{"compound": "GdCoAl4", "space_group": "Cmcm, No. 63", "system": "double counting: fixed, bands: r2scan, kelvin: 600", "method": "r²SCAN+DMFT at 600 K with a fixed double counting", "percentage of magnetic-ion-derived states at the poorer edge of the DMFT gap E_g, reported as 0 if E_g is zero or set by a wide band [%]": 0.00, "electronic heat capacity coefficient by DMFT [mJ/(mol K²)]": 5.16}
{"compound": "ZrTi3CrMn3Fe4", "space_group": "R3m", "system": "double counting: fixed, bands: pbesol, kelvin: 600", "method": "PBEsol+DMFT at 600 K with a fixed double counting", "percentage of magnetic-ion-derived states at the poorer edge of the DMFT gap E_g, reported as 0 if E_g is zero or set by a wide band [%]": 0.00, "electronic heat capacity coefficient by DMFT [mJ/(mol K²)]": 101}
{"compound": "HfTi7", "space_group": "Fm-3m, No. 225", "system": "double counting: fixed, bands: pbesol, kelvin: 600", "method": "PBEsol+DMFT at 600 K with a fixed double counting", "percentage of magnetic-ion-derived states at the poorer edge of the DMFT gap E_g, reported as 0 if E_g is zero or set by a wide band [%]": 0.00, "electronic heat capacity coefficient by DMFT [mJ/(mol K²)]": 40.8}
{"compound": "ReFe16Al34", "space_group": "I4/m, No. 87", "system": "double counting: fixed, bands: r2scan, kelvin: 600", "method": "r²SCAN+DMFT at 600 K with a fixed double counting", "percentage of magnetic-ion-derived states at the poorer edge of the DMFT gap E_g, reported as 0 if E_g is zero or set by a wide band [%]": 0.00, "electronic heat capacity coefficient by DMFT [mJ/(mol K²)]": 26}
{"compound": "FeB4", "space_group": "Pnnm", "method": "r²SCAN+DMFT at 600 K with a fixed double counting", "percentage of magnetic-ion-derived states at the poorer edge of the DMFT gap E_g, reported as 0 if E_g is zero or set by a wide band [%]": 0.00, "electronic heat capacity coefficient by DMFT [mJ/(mol K²)]": 4.5, "experiment": "Sommerfeld coefficient = 10.2 mJ/(mol K²) (from the specific heat)"}
{"compound": "CoNiSi4", "space_group": "R-3m", "method": "r²SCAN+DMFT at 600 K with a fixed double counting", "percentage of magnetic-ion-derived states at the poorer edge of the DMFT gap E_g, reported as 0 if E_g is zero or set by a wide band [%]": 0.00, "electronic heat capacity coefficient by DMFT [mJ/(mol K²)]": 2.4}
{"compound": "Hf2MoIn", "space_group": "P4/mmm, No. 123", "method": "PBEsol+DMFT at 600 K with a fixed double counting", "percentage of magnetic-ion-derived states at the poorer edge of the DMFT gap E_g, reported as 0 if E_g is zero or set by a wide band [%]": 0.00, "electronic heat capacity coefficient by DMFT [mJ/(mol K²)]": 5.56}
{"compound": "Ca3Ni7B2", "space_group": "P63/mmc", "method": "PBEsol+DMFT at 600 K with a fixed double counting", "percentage of magnetic-ion-derived states at the poorer edge of the DMFT gap E_g, reported as 0 if E_g is zero or set by a wide band [%]": 0.00, "electronic heat capacity coefficient by DMFT [mJ/(mol K²)]": 7.7}
{"compound": "hexagonal Co2Ge", "space_group": "P63/mmc", "system": "double counting: fixed, bands: r2scan, kelvin: 600", "method": "r²SCAN+DMFT at 600 K with a fixed double counting", "percentage of magnetic-ion-derived states at the poorer edge of the DMFT gap E_g, reported as 0 if E_g is zero or set by a wide band [%]": 0.00, "electronic heat capacity coefficient by DMFT [mJ/(mol K²)]": 13.5}
{"compound": "V2CAs", "space_group": "P63/mmc, No. 194", "method": "r²SCAN+DMFT at 600 K with a fixed double counting", "percentage of magnetic-ion-derived states at the poorer edge of the DMFT gap E_g, reported as 0 if E_g is zero or set by a wide band [%]": 0.00, "electronic heat capacity coefficient by DMFT [mJ/(mol K²)]": 7.68, "experiment": "Sommerfeld coefficient = 11.68 mJ/(mol K²) (MAX phase, low-temperature heat capacity)"}
{"compound": "Ti2V4CoGa3", "space_group": "R-3m, No. 166", "system": "double counting: fixed, bands: pbesol, kelvin: 600", "method": "PBEsol+DMFT at 600 K with a fixed double counting", "percentage of magnetic-ion-derived states at the poorer edge of the DMFT gap E_g, reported as 0 if E_g is zero or set by a wide band [%]": 0.00, "electronic heat capacity coefficient by DMFT [mJ/(mol K²)]": 44}
{"compound": "Ni5Al3", "space_group": "Cmmm", "method": "r²SCAN+DMFT at 600 K with a fixed double counting", "percentage of magnetic-ion-derived states at the poorer edge of the DMFT gap E_g, reported as 0 if E_g is zero or set by a wide band [%]": 0.00, "electronic heat capacity coefficient by DMFT [mJ/(mol K²)]": 10.08}
{"compound": "ZrTi2Ge", "space_group": "P42/n", "system": "double counting: fixed, bands: pbesol, kelvin: 600", "method": "PBEsol+DMFT at 600 K with a fixed double counting", "percentage of magnetic-ion-derived states at the poorer edge of the DMFT gap E_g, reported as 0 if E_g is zero or set by a wide band [%]": 0.00, "electronic heat capacity coefficient by DMFT [mJ/(mol K²)]": 14.56}
{"compound": "Ti4CoSb2", "space_group": "I4/mcm", "method": "r²SCAN+DMFT at 600 K with a fixed double counting", "percentage of magnetic-ion-derived states at the poorer edge of the DMFT gap E_g, reported as 0 if E_g is zero or set by a wide band [%]": 0.00, "electronic heat capacity coefficient by DMFT [mJ/(mol K²)]": 9.38}
{"compound": "cubic Ti2C", "method": "r²SCAN+DMFT at 600 K with a fixed double counting", "percentage of magnetic-ion-derived states at the poorer edge of the DMFT gap E_g, reported as 0 if E_g is zero or set by a wide band [%]": 0.00, "electronic heat capacity coefficient by DMFT [mJ/(mol K²)]": 3.03}
{"compound": "ZrTiC2", "space_group": "R-3m, No. 166", "method": "r²SCAN+DMFT at 600 K with a fixed double counting", "percentage of magnetic-ion-derived states at the poorer edge of the DMFT gap E_g, reported as 0 if E_g is zero or set by a wide band [%]": 0.00, "electronic heat capacity coefficient by DMFT [mJ/(mol K²)]": 1.28}
{"compound": "Ti3Sn", "space_group": "Pm-3m, No. 221", "method": "r²SCAN+DMFT at 600 K with a fixed double counting", "percentage of magnetic-ion-derived states at the poorer edge of the DMFT gap E_g, reported as 0 if E_g is zero or set by a wide band [%]": 0.00, "electronic heat capacity coefficient by DMFT [mJ/(mol K²)]": 11.68}
{"compound": "Lu2CoRu3", "space_group": "R-3m, No. 166", "method": "PBEsol+DMFT at 600 K with a fixed double counting", "percentage of magnetic-ion-derived states at the poorer edge of the DMFT gap E_g, reported as 0 if E_g is zero or set by a wide band [%]": 0.00, "electronic heat capacity coefficient by DMFT [mJ/(mol K²)]": 19.8}
{"compound": "orthorhombic Mn2B", "method": "r²SCAN+DMFT at 600 K with a fixed double counting", "percentage of magnetic-ion-derived states at the poorer edge of the DMFT gap E_g, reported as 0 if E_g is zero or set by a wide band [%]": 0.00, "electronic heat capacity coefficient by DMFT [mJ/(mol K²)]": 8.19, "experiment": "Mn2B (phase not stated): Sommerfeld coefficient = 13.761 mJ/(mol K²)"}
{"compound": "γ′-Ni3Ga", "method": "PBEsol+DMFT at 600 K with a fixed double counting", "percentage of magnetic-ion-derived states at the poorer edge of the DMFT gap E_g, reported as 0 if E_g is zero or set by a wide band [%]": 0.00, "electronic heat capacity coefficient by DMFT [mJ/(mol K²)]": 22.64, "experiment": "Sommerfeld coefficient = 24 mJ/(mol K²) (Cu3Au type)"}
{"compound": "LiMnC", "space_group": "Pbcm, No. 57", "system": "double counting: fixed, bands: pbesol, kelvin: 600", "method": "PBEsol+DMFT at 600 K with a fixed double counting", "percentage of magnetic-ion-derived states at the poorer edge of the DMFT gap E_g, reported as 0 if E_g is zero or set by a wide band [%]": 0.00, "electronic heat capacity coefficient by DMFT [mJ/(mol K²)]": 23.1}
{"compound": "Ni3Pd5", "space_group": "P4/mmm, No. 123", "system": "double counting: fixed, bands: r2scan, kelvin: 600", "method": "r²SCAN+DMFT at 600 K with a fixed double counting", "percentage of magnetic-ion-derived states at the poorer edge of the DMFT gap E_g, reported as 0 if E_g is zero or set by a wide band [%]": 0.00, "electronic heat capacity coefficient by DMFT [mJ/(mol K²)]": 88.8}
{"compound": "Ti5Te4", "space_group": "I4/m, No. 87", "method": "PBEsol+DMFT at 600 K with a fixed double counting", "percentage of magnetic-ion-derived states at the poorer edge of the DMFT gap E_g, reported as 0 if E_g is zero or set by a wide band [%]": 0.00, "electronic heat capacity coefficient by DMFT [mJ/(mol K²)]": 23.58}
{"compound": "V2PtN", "space_group": "P63/mmc, No. 194", "method": "r²SCAN+DMFT at 600 K with a fixed double counting", "percentage of magnetic-ion-derived states at the poorer edge of the DMFT gap E_g, reported as 0 if E_g is zero or set by a wide band [%]": 0.00, "electronic heat capacity coefficient by DMFT [mJ/(mol K²)]": 7.48}